We ran r²SCAN on HfNi4As2 (P42/mnm) and found that its energy above the convex hull is 12 meV atom⁻¹, its atomization energy per atom is 4.89 eV per atom, its density of states at the Fermi level is 0.84 per eV per atom, its bare linear specific-heat coefficient γ$_b$ is 13.93 mJ/(mol K²), its D$_{calc}$ is 10.26 g cm⁻³ and its heat of formation with spin-orbit effects included is -0.504 eV per atom.
When Nb$_5$SnB$_2$ (I4/mcm, #140) is calculated with r²SCAN, the energy above the convex hull is 57 meV atom⁻¹, the atomization energy per atom is 6.46 eV per atom, the density of states at the Fermi level is 0.41 per eV per atom, the bare linear specific-heat coefficient γ$_b$ is 7.76 mJ/(mol K²), the D$_{calc}$ is 8.15 g cm⁻³ and the heat of formation with spin-orbit effects included is -0.483 eV per atom.
We ran r²SCAN on Hf2Mn12P7 (P-6) and found that its energy above the convex hull is 13 meV atom⁻¹, its atomization energy per atom is 4.28 eV per atom, its density of states at the Fermi level is 0.53 per eV per atom, its bare linear specific-heat coefficient γ$_b$ is 26.0 mJ/(mol K²), its D$_{calc}$ is 7.59 g cm⁻³ and its heat of formation with spin-orbit effects included is -0.696 eV per atom.
When CaLa$_2$Mg$_6$ (P6/mmm, #191) is calculated with r²SCAN, the energy above the convex hull is 55 meV atom⁻¹, the atomization energy per atom is 2.33 eV per atom, the density of states at the Fermi level is 0.73 per eV per atom, the bare linear specific-heat coefficient γ$_b$ is 15.57 mJ/(mol K²) and the D$_{calc}$ is 2.98 g cm⁻³.
When LaNiIrGa$_2$ (I$\bar{4}$m2, #119) is calculated with r²SCAN, the energy above the convex hull is 34 meV atom⁻¹, the atomization energy per atom is 4.95 eV per atom, the density of states at the Fermi level is 0.67 per eV per atom, the bare linear specific-heat coefficient γ$_b$ is 7.90 mJ/(mol K²), the D$_{calc}$ is 9.64 g cm⁻³ and the heat of formation with spin-orbit effects included is -0.669 eV per atom.
We ran r²SCAN on Ca$_2$Zn$_5$Al (Cmcm, #63) and found that its energy above the convex hull is 52 meV atom⁻¹, its atomization energy per atom is 2.15 eV per atom, its density of states at the Fermi level is 0.50 per eV per atom, its bare linear specific-heat coefficient γ$_b$ is 9.36 mJ/(mol K²) and its D$_{calc}$ is 4.56 g cm⁻³.
When KNa$_2$LiBe$_2$F$_8$ (P$\bar{3}$, #147) (element: Na) is calculated with a learned potential, harmonic, at constant volume, on a structure that the potential relaxed and DFT didn't, the harmonic heat capacity at 298 K by a learned potential is 274 J/(mol K).
We ran r²SCAN on Co$_{0.39}$Fe$_{0.34}$B$_{0.22}$P$_{0.05}$ metallic glass (remark: a learned potential made the glass) and found that its phonon contribution to the entropy at 300 K is 2.92 k_B per atom and its zero point energy E$_{ZP}$ is 51.4 meV atom⁻¹.
We ran a learned potential, harmonic, at constant volume, on a structure that the potential relaxed and DFT didn't on Na$_6$Mg$_{12}$ScAlP$_{12}$O$_{48}$ (R$\bar{3}$, #148) (element: Mg) and found that its harmonic heat capacity at 298 K by a learned potential is 1304 J/(mol K).
When Sc$_2$Rh$_5$Si$_3$ (Cmc2$_1$, #36) is calculated with r²SCAN, the energy above the convex hull is 42 meV atom⁻¹, the atomization energy per atom is 5.96 eV per atom, the density of states at the Fermi level is 0.36 per eV per atom, the bare linear specific-heat coefficient γ$_b$ is 8.5 mJ/(mol K²) and the D$_{calc}$ is 7.78 g cm⁻³.
We ran r²SCAN on potassium trivanadate (KV3O8) (P2$_1$/m, #11) and found that its constant-volume heat capacity (Cv, 50 K) is 40 J/(mol K), its constant-volume heat capacity (Cv, 100 K) is 96 J/(mol K), its constant-volume heat capacity (Cv, 200 K) is 174 J/(mol K), its constant-volume heat capacity (Cv, 298 K) is 218 J/(mol K), its constant-volume heat capacity (Cv, 600 K) is 270 J/(mol K) and its constant-volume heat capacity (Cv, 1000 K) is 288 J/(mol K).
We ran PBEsol+DMFT on Ta$_2$VWC$_3$ (Cm, #8) and found that its electronic specific heat coefficient is 5.579 mJ/(mol K²).
When Eu$_3$OsO$_7$ (Cmcm, #63) is calculated with r²SCAN, the energy above the convex hull is 0.0 meV atom⁻¹, the atomization energy per atom is 5.74 eV per atom, the density of states at the Fermi level is 0.67 per eV per atom, the bare linear specific-heat coefficient γ$_b$ is 17.4 mJ/(mol K²), the D$_{calc}$ is 8.51 g cm⁻³ and the heat of formation with spin-orbit effects included is -2.616 eV per atom.
When Pd12CuAl3 (P4/mmm) is calculated with r²SCAN, the energy above the convex hull is 60 meV atom⁻¹, the atomization energy per atom is 4.46 eV per atom, the density of states at the Fermi level is 0.83 per eV per atom, the bare linear specific-heat coefficient γ$_b$ is 31.4 mJ/(mol K²) and the D$_{calc}$ is 10.23 g cm⁻³.
When Ti$_{12}$PdAl$_3$ (P4/mmm, #123) is calculated with r²SCAN, the energy above the convex hull is 52 meV atom⁻¹, the atomization energy per atom is 4.70 eV per atom, the density of states at the Fermi level is 0.99 per eV per atom, the bare linear specific-heat coefficient γ$_b$ is 37.3 mJ/(mol K²) and the D$_{calc}$ is 4.79 g cm⁻³.
We ran PBEsol+DMFT on SrTiH$_4$ (R$\bar{3}$m, #166) (at 6 GPa) and found that its electronic specific heat coefficient is 6.768 mJ/(mol K²).
We ran PET-OMAD-S (machine-learned potential) on laurite (ruthenium disulfide) (RuS2) (at 3 GPa) and found that its lowest zone-center optical phonon frequency (negative if imaginary) is 173.8 1/cm, its linear CTE α$_{avg}$ (300 K) is 6.504 10⁻⁶/K, its Grüneisen constant γ at 300 K is 1.551, its C$_p$ at 300 K is 62.61 J/(mol K) and its absolute entropy at 298.15 K is 56.46 J/(mol K). As measured, RuS2 (Pa-3) at ambient pressure has a heat capacity of 60.81 J/(mol K) (powder, 298.15 K, adiabatic calorimetry) and a standard entropy of 56.04 J/(mol K) (powder, 298.15 K, adiabatic calorimetry).
When Sc$_3$PdSi$_3$ (C2/m, #12) is calculated with r²SCAN, the energy above the convex hull is 14 meV atom⁻¹, the atomization energy per atom is 5.25 eV per atom, the density of states at the Fermi level is 0.40 per eV per atom, the bare linear specific-heat coefficient γ$_b$ is 6.58 mJ/(mol K²) and the D$_{calc}$ is 4.41 g cm⁻³.
We ran r²SCAN on Ca$_4$Pd$_2$AgAu (R$\bar{3}$m, #166) and found that its energy above the convex hull is 31 meV atom⁻¹, its atomization energy per atom is 3.47 eV per atom, its density of states at the Fermi level is 0.47 per eV per atom, its bare linear specific-heat coefficient γ$_b$ is 8.80 mJ/(mol K²), its D$_{calc}$ is 6.15 g cm⁻³ and its heat of formation with spin-orbit effects included is -0.615 eV per atom.
We ran PBEsol+DMFT on V$_2$AlN (P6$_3$/mmc, #194) and found that its electronic specific heat coefficient is 7.504 mJ/(mol K²).
When Hf$_3$GeC (Cmcm, #63) is calculated with a learned potential, harmonic, on a structure that the potential relaxed and DFT didn't, the upper-to-lower edge frequency ratio of the lowest phonon band gap (machine-learning potential, 1 if no gap) is 2.25, the vibrational zero-point energy calculated with a machine learning force field is 42.7 meV atom⁻¹ and the S$_{vib}$ (298 K, MLIP) is 149.5 J/(mol K).
We ran PBEsol+DMFT on TiPt$_4$Al (Cmmm, #65) and found that its electronic specific heat coefficient is 6.360 mJ/(mol K²).
When Sb$_3$Se$_2$ (R$\bar{3}$m, #166) is calculated with r²SCAN+rVV10, the energy above the convex hull is 68 meV atom⁻¹, the atomization energy per atom is 2.88 eV per atom, the density of states at the Fermi level is 0.58 per eV per atom, the bare linear specific-heat coefficient γ$_b$ is 6.90 mJ/(mol K²), the D$_{calc}$ is 6.27 g cm⁻³ and the heat of formation with spin-orbit effects included is -0.121 eV per atom.
When HfVO$_4$ (P2/c, #13) is calculated with r²SCAN+U, quasi-harmonic to first order, at constant pressure, with the electrons' part, if any, the heat capacity at constant pressure at 300 K (r2SCAN+U) is 111.0 J/(mol K).
When CrNiPt$_2$ (I4/mmm, #139) is calculated with r²SCAN, the energy above the convex hull is 15 meV atom⁻¹, the atomization energy per atom is 5.18 eV per atom, the density of states at the Fermi level is 0.94 per eV per atom, the bare linear specific-heat coefficient γ$_b$ is 8.80 mJ/(mol K²), the D$_{calc}$ is 15.19 g cm⁻³ and the heat of formation with spin-orbit effects included is -0.291 eV per atom.
When YGeSi (Cmcm, #63) is calculated with r²SCAN, the energy above the convex hull is 68 meV atom⁻¹, the atomization energy per atom is 4.83 eV per atom, the density of states at the Fermi level is 0.41 per eV per atom, the bare linear specific-heat coefficient γ$_b$ is 2.94 mJ/(mol K²) and the D$_{calc}$ is 5.02 g cm⁻³.
When calcium magnesium orthosilicate olivine (CaMgSiO4) is calculated with r²SCAN, the vibrational entropy at 50 K is 2.8 J/(mol K), the vibrational entropy at 100 K is 18.9 J/(mol K), the vibrational entropy at 200 K is 64.4 J/(mol K), the vibrational entropy at 298 K is 107.1 J/(mol K), the vibrational entropy at 600 K is 205.1 J/(mol K) and the vibrational entropy at 1000 K is 288.4 J/(mol K). When CaMgSiO4 (Pnma) is measured, the standard entropy is 108.1 J/(mol K) (monticellite, 298 K).
We ran r²SCAN, quasi-harmonic to first order, at constant pressure, with the electrons' part, if any on dihafnium selenide (Hf2Se) (P6$_3$/mmc, #194) and found that its C$_p$(300 K) from r2SCAN is 73.2 J/(mol K).
We ran r²SCAN+rVV10 on Cd$_5$TeSe$_4$ (P3m1, #156) and found that its constant-volume heat capacity (Cv, 50 K) is 116 J/(mol K), its constant-volume heat capacity (Cv, 100 K) is 191 J/(mol K), its constant-volume heat capacity (Cv, 200 K) is 232 J/(mol K), its constant-volume heat capacity (Cv, 298 K) is 241 J/(mol K), its constant-volume heat capacity (Cv, 600 K) is 247 J/(mol K) and its constant-volume heat capacity (Cv, 1000 K) is 249 J/(mol K).
When NbAl$_5$ (Amm2, #38) is calculated with PBEsol+DMFT, the electronic specific heat coefficient is 5.820 mJ/(mol K²).
When YBiTe$_3$ (R3m, #160) is calculated with r²SCAN+rVV10, the vibrational entropy at 50 K is 45.5 J/(mol K), the vibrational entropy at 100 K is 106.5 J/(mol K), the vibrational entropy at 200 K is 185.0 J/(mol K), the vibrational entropy at 298 K is 233.0 J/(mol K), the vibrational entropy at 600 K is 319.0 J/(mol K) and the vibrational entropy at 1000 K is 382.5 J/(mol K).
We ran r²SCAN on Mn6GeSi (P4/mmm) and found that its energy above the convex hull is 0.0 meV atom⁻¹, its atomization energy per atom is 3.71 eV per atom, its density of states at the Fermi level is 0.43 per eV per atom, its bare linear specific-heat coefficient γ$_b$ is 8.16 mJ/(mol K²) and its D$_{calc}$ is 7.19 g cm⁻³.